## B<sub>4</sub>Co<sub>2</sub>Mn (Immm), parallel magnetic moments
DFT (LDA) results
mean atomic volume: 7.3 Å³ per atom

## O<sub>4</sub>RaSc<sub>2</sub> (Pnma)
DFT-r2SCAN results
mean atomic volume: 13.9 Å³ per atom

## InLa<sub>4</sub>RbTe<sub>4</sub> (P-3m1)
r2SCAN+rVV10 results
mean atomic volume: 36.9 Å³ per atom

## Au<sub>5</sub>InZn<sub>4</sub> (P4/mmm)
DFT-r2SCAN results
mean atomic volume: 16.5 Å³ per atom

## Ga<sub>4</sub>Mg<sub>2</sub>Ni<sub>3</sub> (Fmmm)
DFT-r2SCAN results
mean atomic volume: 14.7 Å³ per atom

## AuHf<sub>2</sub>Ru (P4/nmm)
DFT-r2SCAN results
mean atomic volume: 18.1 Å³ per atom

## La2O3 (Pbcn)
DFT (LDA) results
mean atomic volume: 16.6 Å³ per atom
experiment: La2O3 (Ia-3): volume 18.62 Å³/atom (diffraction)

## Sc3RuIn3Sn2 (P-62m)
DFT-r2SCAN results
mean atomic volume: 22.2 Å³ per atom

## C<sub>8</sub>H<sub>26</sub>Al<sub>2</sub>N<sub>4</sub> (P-1), at a pressure of 4.5 GPa
rVV10 results
mean atomic volume: 6.8 Å³ per atom

## zinc-blende manganese mononitride
DFT-r2SCAN results
mean atomic volume: 9.4 Å³ per atom

## Ag<sub>2</sub>GeTe<sub>3</sub> (Cc)
r2SCAN+rVV10 results
mean atomic volume: 30.5 Å³ per atom

## BiNb<sub>2</sub>S<sub>6</sub> (C2/m), (001) biaxial strain, ε = -0.5%
PET-MAD-S 1.6 (machine-learned potential) results
mean atomic volume: 23.8 Å³ per atom

## GaGeLi<sub>2</sub>NO<sub>3</sub> (Ama2)
DFT-HSE06 results
mean atomic volume: 11.2 Å³ per atom

## Al<sub>3</sub>Bi<sub>3</sub>Ga<sub>2</sub>P<sub>2</sub> (R3m)
DFT-HSE06 results
mean atomic volume: 26.9 Å³ per atom

## Cs<sub>3</sub>F<sub>9</sub>Pb<sub>2</sub> (P-3m1)
DFT-r2SCAN results
mean atomic volume: 22.4 Å³ per atom

## Y2BiO2 (I4/mmm)
vdW-DF results
mean atomic volume: 21.3 Å³ per atom

## Al<sub>3</sub>N<sub>4</sub>Ti (Pm-3m)
DFT-r2SCAN results
mean atomic volume: 8.7 Å³ per atom

## S<sub>2</sub>Sc<sub>4</sub>Te<sub>3</sub> (C2/m)
DFT-r2SCAN results
mean atomic volume: 25.2 Å³ per atom

## InNOZn (Pca2<sub>1</sub>)
DFT-r2SCAN results
mean atomic volume: 13.7 Å³ per atom

## CI<sub>5</sub>Y<sub>4</sub> (C2/m)
r2SCAN+rVV10 results
mean atomic volume: 30.4 Å³ per atom

## Cu<sub>2</sub>GaY (P6<sub>3</sub>/mmc)
DFT-r2SCAN results
mean atomic volume: 17.0 Å³ per atom

## Ru<sub>2</sub>Sc<sub>2</sub>Y (P4/mbm)
DFT-r2SCAN results
mean atomic volume: 19.3 Å³ per atom

## Cu<sub>2</sub>Mg<sub>6</sub>Pd (P-3m1)
rMS-RPBEl results
mean atomic volume: 18.0 Å³ per atom

## BrCl<sub>3</sub>Pa (C2/m)
r2SCAN+rVV10 results
mean atomic volume: 27.4 Å³ per atom

## Ag<sub>2</sub>AlInS<sub>2</sub>Se<sub>2</sub> (C2)
DFT-r2SCAN results
mean atomic volume: 24.5 Å³ per atom

## As<sub>3</sub>LaPd<sub>4</sub> (P4/mmm)
DFT-r2SCAN results
mean atomic volume: 18.6 Å³ per atom

## CaCoF<sub>6</sub> (R-3)
r2SCAN+U results
mean atomic volume: 13.1 Å³ per atom

## PdSr<sub>2</sub> (Fm-3m)
DFT-PBEsol results
mean atomic volume: 33.2 Å³ per atom

## Br<sub>2</sub>Cs<sub>2</sub>I<sub>4</sub>Pa (C2/m)
r2SCAN+rVV10 results
mean atomic volume: 43.2 Å³ per atom

## TaZn<sub>4</sub>Zr (F-43m)
DFT-r2SCAN results
mean atomic volume: 15.5 Å³ per atom

## AgTaZn<sub>6</sub> (P4/mmm)
DFT-r2SCAN results
mean atomic volume: 14.9 Å³ per atom

## Al<sub>2</sub>GaZn<sub>2</sub> (P2/m)
PET-OMat-S (machine-learned potential) results
mean atomic volume: 17.2 Å³ per atom